Calculated properties

crystal  space group  system  method  average volume per atom [Å³/atom]  lab value
rhombohedral Sc<sub>3</sub>GaAlN<sub>5</sub>  R3m, #160  -3% uniaxial strain parallel to [0001]  r2SCAN  12.8  -
orthorhombic ZrNbO<sub>4</sub>F  P222<sub>1</sub>, #17  -  r2SCAN  13.3  -
rock-salt hafnium(IV) carbide  Fm-3m, #225  -  SevenNet-l3i5 (machine-learned potential)  12.6  -
cubic CdVF<sub>6</sub>  Fm-3m, #225  non-spin-polarized  PBEsol  16.6  -
orthorhombic PtO(OH)<sub>2</sub>  P2<sub>1</sub>2<sub>1</sub>2<sub>1</sub>, #19  -  r2SCAN  8.4  -
trigonal Ga<sub>3</sub>O<sub>4</sub>F  P-3, #147  -  r²SCAN+rVV10  10.1  -
monoclinic CuNiS<sub>4</sub>  C2/c, #15  -  r²SCAN+rVV10  17.8  -
CaSnSSe  Pmm2  -  PET-OMat-S (machine-learned potential)  26.1  -
tetragonal Ag<sub>2</sub>Pd<sub>3</sub>Zn  P4/mmm, #123  -  PBEsol  14.9  -
monoclinic C<sub>6</sub>Cl<sub>2</sub>N<sub>4</sub>S<sub>2</sub>  P2<sub>1</sub>/c, #14  at 6 gigapascals  r²SCAN+D3(BJ)  12.5  -
gallium mononitride  -  +1.2% uniaxial strain parallel to [1-100]  PBEsol  11.4  unstrained GaN (P63mc): volume = 11.52 Å³/atom (diffraction)
Fe5Be5GaSi4  I4  -  r2SCAN  9.7  -
orthorhombic Sc<sub>2</sub>NiIn<sub>2</sub>Sn<sub>4</sub>  Cmmm, #65  -  r2SCAN  22.2  -
alpha-Sr<sub>2</sub>VO<sub>4</sub>  I4/mmm, #139  -  r2SCAN  13.1  volume = 13.22 Å³/atom (diffraction)
Y3Ag2In  P4/mmm  -  r²SCAN+SOC  24.7  -
monoclinic ordered Ge<sub>0.4</sub>Si<sub>0.6</sub>  Cm, #8  -  PET-OMat-S (machine-learned potential)  21.6  -
orthorhombic HoBiSe<sub>3</sub>  Pnma, #62  -  r²SCAN+rVV10  28.6  -
monoclinic Li<sub>2</sub>PaTiS<sub>4</sub>  P2/m, #10  -  r2SCAN  18.7  -
monoclinic Al<sub>2</sub>Se<sub>2</sub>ClBr  Cm, #8  -  r²SCAN+D3(BJ)  28.3  -
monoclinic RhPd<sub>2</sub>Sb<sub>4</sub>  C2/m, #12  -  r2SCAN  21.5  -
tetragonal tungsten digermanide  I4/mmm, #139  (001) in-plane biaxial strain of -1%  OFR2  14.7  -
SrNiAuZn  R3m  -  MACE-MPA-0 (machine-learned potential)  22.4  -
orthorhombic Au<sub>3</sub>In<sub>2</sub>Si  Cmcm, #63  -  r2SCAN  20.4  -
BiGaTe3  Cmc21  -  rVV10  36.0  -